Ga2AlN3 [#156] ((0001) plane strained biaxially by +2%) was studied in GGA-PBEsol, where its longitudinal acoustic velocity (polycrystalline average) equals 7.861 km/s, its shear sound speed (polycrystalline) equals 4.618 km/s and its ΘD (elastic) equals 676.2 K.
Within r²SCAN+U, Mn2AlOsO6 [R3] is found to have a ρ_calc of 6.63 g/cm^3 and a formation energy ΔEcp relative to the most competing phases of 15 meV per atom.
Within revTPSS, N_C in Si2CGe [#186] (sublattice concentration 1/8) is found to have a D(E) averaged from about 0.4 eV below to about 0.4 eV above EF of 0.209 states/eV per atom.
full-Heusler ScPd2Sn was studied in r²SCAN, where its minimum over directions of the r2SCAN phonon-limited resistivity ρ at 300 K equals 47.46 μΩ·cm.
LuAlF6 [#225] was studied in HSE, where its formation energy per atom equals -4.0 eV atom⁻¹.
LiMnCrO4 [#74] was studied in r²SCAN, where its ρ_calc equals 4.34 g/cm^3 and its cohesive energy per atom equals 5.12 eV atom⁻¹.
ScAlN2 [#123] was studied in LDA, where its Hill shear modulus equals 187.0 GPa, its E_Hill equals 445.7 GPa, its highest zone-center phonon frequency of the computed cell equals 647.2 1/cm, its ScN–AlN mixing energy (Fm-3m endmembers as reference) equals 195.4 meV per atom, its ν_VRH equals 0.192 and its longitudinal acoustic velocity (polycrystalline average) equals 10.72 km/s.
Within HSE06@PBE, Li3Sb [#225] is found to have a calculated minimum vertical band gap of 3.194 eV. As measured, Li3Sb (Fm-3m) has a smallest direct gap of 3.1 eV (film, optical).
Li2LuGa [Fm-3m] was studied in r²SCAN, where its total magnetic moment per atom equals 0.0 μ_B/atom.
CrB-type VB [Cmcm] was studied in MACE-MPA-0 (machine-learned potential), where its cell volume per atom equals 9 Å3/atom. In the lab, it shows a volume of 9.43 Å³/atom (diffraction).
Zr2O3Te [P4/nmm] was studied in r²SCAN+rVV10, where its ρ_calc equals 6.46 g/cm^3, its formation energy ΔEcp relative to the most competing phases equals 35 meV per atom and its cohesive energy per atom equals 6.92 eV atom⁻¹.
Li4SiO4 [#114] was studied in HSE, where its calculated Eg^dir equals 7.12 eV.
W3O6(BO3)2 [P2] was studied in HSE, where its calculated band gap equals 3.6 eV.
PbBiO2F [#129] was studied in HSE, where its calculated Eg^dir equals 2.53 eV.
Within r²SCAN, filled skutterudite ThFe4P12 is found to have a shear modulus G of 151 GPa and an E of 349 GPa.
The (0001) surface of Rb3Cu3As2 [R-3m] (atoms: as cut) was studied in r²SCAN+rVV10, where its depth of the valence band maximum below the vacuum level in semilocal DFT equals 1.71 eV and its CBM depth below vacuum (semi-local functional) equals 0.12 eV.
Within GGA-PBEsol, the (100) surface plane of GaAl4P5 [#82] (8.6 Å thick) is found to have a calculated minimum vertical band gap of 0.936 eV.
LiCaBi [#62] was studied in GGA-PBE, where its ρ_calc equals 5.37 g/cm^3, its formation energy ΔEcp relative to the most competing phases equals -99 meV per atom and its cohesive energy per atom equals 2.84 eV atom⁻¹.
MgNiF5 [#2] was studied in r²SCAN+U, where its formation energy per atom equals -2.6 eV atom⁻¹.
CuAu-I GaAlAs2 (-0.8% [001] uniaxial strain) was studied in CHGNet 0.3.0 (machine-learned potential), where its cell volume per atom equals 24 Å3/atom.
Within optB88-vdW, B2 MgSc [Pm-3m] is found to have a formation energy per atom of 0.0 eV atom⁻¹.
Within r²SCAN, BaZnSn [#129] is found to have a cell volume per atom of 31 Å3/atom. When BaZnSn (P63/mmc) is measured, the volume is 31.37 Å³/atom (diffraction).
RbAlSiO4 [Pna21] was studied in r²SCAN, where its total magnetic moment per atom equals 0.0 μ_B/atom.
Within GGA-PBE, TaNbB2 [#26] is found to have a formation energy per atom of -0.8 eV atom⁻¹.
ScYGaN3 [#156] was studied in GGA-PBEsol, where its εs equals 50.
Within r²SCAN+rVV10, Sr2PbO4-type Cd2SnO4 is found to have a cell volume per atom of 13 Å3/atom. In experiments on Cd2SnO4 (Pbam), the volume is 12.51 Å³/atom (diffraction).
Within GGA-PBEsol, Li5OBr3 [Immm] is found to have a cell volume per atom of 16 Å3/atom.
Within DD-r²SCANH with spin-orbit coupling, CsNaTiO3 [Cmcm] is found to have a DD-r2SCANH minimum direct gap minus fundamental gap of 0.07 eV.
MgSr [#221] was studied in LDA, where its D(E) averaged from about 0.2 eV below to about 0.2 eV above EF equals 0.830 states/eV per atom and its mean Fermi velocity ⟨vF⟩ equals 4.632 10⁵ m/s.
B2 ScRu [#221] was studied in r²SCAN, where its cell volume per atom equals 16 Å3/atom. In the lab, it shows a volume of 16.43 Å³/atom (diffraction).
Ga3BP4 [#215] was studied in PBE+D3(BJ), where its calculated band gap equals 1.2 eV.
Within rev-vdW-DF2, N_S in TiMoS2Te2 [#187] (sublattice concentration 1/8) is found to have a substitution energy E_sub of 1.7 eV.